Calculated properties

VPd3 in No. 123 was studied in r2SCAN, where its calculated band gap equals 0.0 eV.
Within r2SCAN, Y2NiRhB2N2 in P-4m2 is found to have a states at the Fermi level of 0.32 per eV per atom.
K4IBr2Cl in No. 74 was studied in r2SCAN+rVV10, where its energy above hull equals 20 meV/atom, its cohesive energy equals 3.14 eV/atom, its density equals 2.77 g/cm³ and its formation energy with spin-orbit coupling equals -1.960 eV/atom.
A Te dopant on an As site (Te_As) (site 2 of 2) in In4As3Sb in No. 115 (1 out of 12) was studied in HSE06 (remark: doubtful: it includes the strain energy of another functional's geometry), where its substitution energy equals 0.5 eV.
Within HSE06, a (10-10)-oriented WTeO6 surface in No. 148 (top layer 2 O, then WTeO2, from the bulk band edges) is found to have a surface ionization energy of 10.3 eV.
Within r2SCAN, Mg2MoO5 in P-1 is found to have a density of 4.28 g/cm³, an energy above competing phases of 11 meV/atom and a cohesive energy of 5.51 eV/atom.
Cs2KRbCa4Sb4 in No. 107 (-1.5% axial strain in the [100] direction) was studied in r2SCANh, where its calculated smallest direct gap equals 2.428 eV.
Co3Ru2 in No. 123 was studied in MACE-MPA-0 (machine-learned potential), where its formation energy equals 0.2 eV/atom.
Within r2SCAN+rVV10, Ir(111) bonded to tugarinovite-type WO2(100) is found to have a spacing of 1.99 Å.
Within r2SCAN+SOC, VSe in No. 194 (biaxially strained by -2% in the (0001) plane) (remark: not the ground state) is found to have a magnetic moment of 1.5 μB/atom.
HfTiGe2O8 in No. 119 was studied in r2SCAN, where its electrons per atom (filled shells, Hf 5d) equals 1.6, its band centre from the valence band top (filled shells, Hf 5d) equals -3.13 eV, its electrons per atom (filled shells, Ti 3d) equals 1.9, its band centre from the valence band top (filled shells, Ti 3d) equals -2.89 eV, its electrons per atom (filled shells, Ge 4s) equals 0.5 and its band centre from the valence band top (filled shells, Ge 4s) equals -6.79 eV.
Ge3Si in P-4m2 (at 300 K) was studied in r2SCAN, where its cubic forces at classical thermal displacements percent of harmonic equals 14, its four phonon percent of heat carrying phonons scattering equals 7 and its tunnelling percent of conductivity equals 0.00.
Within r2SCAN+U, CrSnO2 in No. 166 is found to have a field gradient Vzz (Cr) of 2.12 ×10²¹ V/m², a field gradient's asymmetry (Cr) of 0.00, a quadrupole coupling size (Cr) of 7.71 MHz, a highest NQR line (Cr) of 3.85 MHz, a field gradient Vzz (Sn) of 18.4 ×10²¹ V/m² and a field gradient's asymmetry (Sn) of 0.00.
Within HSE06+D3, NaCrSi2O6 pyroxene is found to have a spin moment of Cr of 2.42 μB. Experimentally, NaCrSi2O6 (C2/c) has an ordered moment of 2.3 μB (for Cr).
Within HSE06+SOC, holes in BaBiAlS4 in No. 11 is found to have a Seebeck coefficient at 900 K (doping 1e+18 per cm³) of 780 μV/K, a Seebeck coefficient at 900 K (doping 1e+19 per cm³) of 582 μV/K, a Seebeck coefficient at 900 K (doping 1e+20 per cm³) of 384 μV/K and a Seebeck coefficient at 900 K (doping 1e+21 per cm³) of 190 μV/K.
HfTi4S10 in No. 12 was studied in rMS-RPBEl, where its calculated band gap equals 0.3 eV.
Within r2SCAN+rVV10, P63/mmc ZrNi3(10-10) on P63/mmc Zr(10-10) is found to have a work of separation of 4.38 J/m², a shortest distance across of 2.45 Å and a contact potential of 1.06 eV.
Within DD-RSH-CAM, a Li dopant on a Zn site (Li_Zn) in ZnZrNb2O8 in No. 3 is found to have a transition level above valence band (0/-1) of 1.59 eV and a transition level below conduction band (0/-1) of 4.23 eV.
A vanadium vacancy defect (Va_V) in Cu6NbVTe8 in No. 111 (under the most favorable growth conditions for the defect) was studied in r2SCAN+rVV10 with HSE06 band edges (remark: further charges may be stable), where its formation energy with Fermi level at valence band top (charge 0) equals 1.63 eV, its formation energy with Fermi level at valence band top (charge -1) equals 2.30 eV and its formation energy with Fermi level at valence band top (charge -2) equals 3.30 eV.
B19 VPt in No. 51 (+4.5% [001] uniaxial strain, lateral dimensions fixed) was studied in v2-sregTM, where its density of states within about 0.2 eV of the Fermi level equals 1.104 states/eV per atom and its mean Fermi velocity equals 2.983 10⁵ m/s.
Within r2SCAN, Ca2CuWO6 in No. 14 is found to have an electron density of states mass of 1.4 m_e, an effective density of conduction states at 300 K of 4.1e+19 per cm³, a distance to the next conduction band of its spin of 0.18 eV, a hole mass of 1.2 m_e, a hole density of states mass of 4.1 m_e and an effective density of valence states at 300 K of 2.1e+20 per cm³.
GeTe3 in No. 25 was studied in r2SCAN+rVV10, where its states at Fermi level with spin-orbit coupling equals 0.35 per eV per atom.
Within r2SCAN, Ru2GeSi in P4/mmm is found to have a resistivity times mean free path along worst axis of 19.5 ×10⁻¹⁶ Ω m².
MnIrZn2 in No. 139 was studied in r2SCAN, where its elastic constant (C11) equals 210 GPa, its elastic constant (C12) equals 148 GPa, its elastic constant (C13) equals 138 GPa, its elastic constant (C33) equals 191 GPa, its elastic constant (C44) equals 103 GPa and its elastic constant (C66) equals 103 GPa.